DFT results

r2SCAN run on cubic Tc3ScC (Pm-3m) finished: largest atomic magnetic moment = 0.51 μ_B, μ_0M_s = 0.39 T, magnitude of the spin polarisation P at the Fermi energy = 12 %, min(E_non-FM) − EFM = 27.9 meV per magnetic atom
r²SCAN+rVV10 run on orthorhombic SnGa2Mn5 (Imm2) finished: largest atomic magnetic moment = 3.72 μ_B, μ_0M_s = 0.00 T, magnitude of the spin polarisation P at the Fermi energy = 0.0 %, min(E_non-FM) − EFM = -103 meV per magnetic atom
r²SCAN+U run on orthorhombic FeLa3O6 (Cmc2_1) finished: largest atomic magnetic moment = 3.74 μ_B, μ_0M_s = 0.37 T, min(E_non-FM) − EFM = 1 meV per magnetic atom
r2SCAN run on ThUPt3Au (P-4m2) finished: largest atomic magnetic moment = 2.17 μ_B, μ_0M_s = 0.00 T, magnitude of the spin polarisation P at the Fermi energy = 0.0 %, min(E_non-FM) − EFM = -97 meV per magnetic atom
r²SCAN+U run on orthorhombic MoLi2O2 (Immm) finished: largest atomic magnetic moment = 2.05 μ_B, μ_0M_s = 0.00 T
r²SCAN+U run on tetragonal CrLi2F6 (P4_2/mnm) (remark: the magnetic order is undecided) finished: largest atomic magnetic moment = 1.64 μ_B, μ_0M_s = 0.25 T, min(E_non-FM) − EFM = 1 meV per magnetic atom
r²SCAN+U run on triclinic Cr3Rb2F9 (P1) (remark: the magnetic order is undecided) finished: largest atomic magnetic moment = 3.06 μ_B, μ_0M_s = 0.62 T, min(E_non-FM) − EFM = 1 meV per magnetic atom
r²SCAN+U run on monoclinic PdMnF4 (P2/c) finished: largest atomic magnetic moment = 4.16 μ_B, μ_0M_s = 0.44 T, min(E_non-FM) − EFM = 15 meV per magnetic atom
r²SCAN+U+rVV10 run on Fe2Cl3 (Cm) finished: largest atomic magnetic moment = 3.37 μ_B, μ_0M_s = 0.00 T, magnitude of the spin polarisation P at the Fermi energy = 0.0 %, min(E_non-FM) − EFM = -10 meV per magnetic atom
r2SCAN run on hexagonal Bi2AuTm3La3 (P-62m) (remark: 4f moments left out; the magnetic order is undecided) finished: largest atomic magnetic moment = 0.17 μ_B, μ_0M_s = 0.00 T, magnitude of the spin polarisation P at the Fermi energy = 0.0 %, min(E_non-FM) − EFM = -1 meV per magnetic atom
r²SCAN+U run on schafarzikite-type CoSb2O4 finished: largest atomic magnetic moment = 2.61 μ_B, μ_0M_s = 0.00 T, min(E_non-FM) − EFM = -5 meV per magnetic atom [experiment: ordered moment 3.73 μB (for Co, neutron powder diffraction)]
r2SCAN run on YFe6Ge6 (P6/mmm) finished: largest atomic magnetic moment = 2.56 μ_B, μ_0M_s = 0.00 T, magnitude of the spin polarisation P at the Fermi energy = 0.0 %, min(E_non-FM) − EFM = -19 meV per magnetic atom [experiment: YFe6Ge6 (Cmcm): ordered moment 1.88 μB (for Fe, 2 K, neutron powder diffraction)]